Computed values

1. HfC2 (No. 191): GGA-PBEsol volume 9.3 Å³ per atom
2. CuInSe2 (No. 166): PET-OMAD-S (machine-learned potential) volume 26.0 Å³ per atom [experiment: CuInSe2 (I-42d): volume 24.29 Å³/atom (diffraction)]
3. Y2PSe (No. 166): r²SCAN volume 23.4 Å³ per atom
4. face-centered cubic Li: AM05 volume 20.1 Å³ per atom [experiment: volume 21.35 Å³/atom (diffraction)]
5. SrAlSi (No. 187): PBE+D3(BJ) volume 24.1 Å³ per atom
6. BiZn2VO6 (No. 2): r²SCAN volume 13.0 Å³ per atom
7. Li2TiO3 (No. 71): r²SCAN volume 8.6 Å³ per atom [experiment: Li2TiO3 (C2/c): volume 8.86 Å³/atom (diffraction)]
8. MnGa4N5 (No. 82): GGA-PBE volume 11.8 Å³ per atom
9. CaAuZn (Pnma): r2SCAN+rVV10 volume 20.7 Å³ per atom
10. BAl2N3 (No. 164): GGA-PBEsol volume 7.3 Å³ per atom
11. Ba3CaAu2Bi2 (No. 132): r2SCAN+rVV10 volume 33.1 Å³ per atom
12. RbTlO (No. 12): HSE volume 26.2 Å³ per atom
13. Cd(NH3)2Br2 (Cmm2): HSE06+D3 volume 13.2 Å³ per atom
14. KSnP (No. 186): GGA-PBEsol volume 28.8 Å³ per atom
15. GaAl2Sb3 (P3m1): GGA-PBEsol volume 29.1 Å³ per atom
16. Y6FeSb2 (No. 189): GGA-PBE volume 27.2 Å³ per atom [experiment: volume 26.85 Å³/atom (diffraction)]
17. LuNiBe2Si (No. 107): r²SCAN volume 13.3 Å³ per atom
18. fcc Cu, pressure: 6 GPa: GFN1-xTB (tight binding) volume 13.0 Å³ per atom [experiment: Cu (Fm-3m) at ambient pressure: volume 11.81 Å³/atom (diffraction)]
19. K2TeS2 (Cmc21): r²SCAN volume 29.5 Å³ per atom
20. Mn3FeGaS6 (No. 5): r²SCAN volume 21.4 Å³ per atom
21. CaBiO2Cl (No. 107): r²SCAN volume 18.7 Å³ per atom
22. Cs2AuCl4 (No. 65): HSE volume 36.7 Å³ per atom
23. osarsite (OsAsS) (No. 14): r²SCAN volume 16.6 Å³ per atom
24. MgGeP2 (No. 156): PET-MAD-S 1.6 (machine-learned potential) volume 22.6 Å³ per atom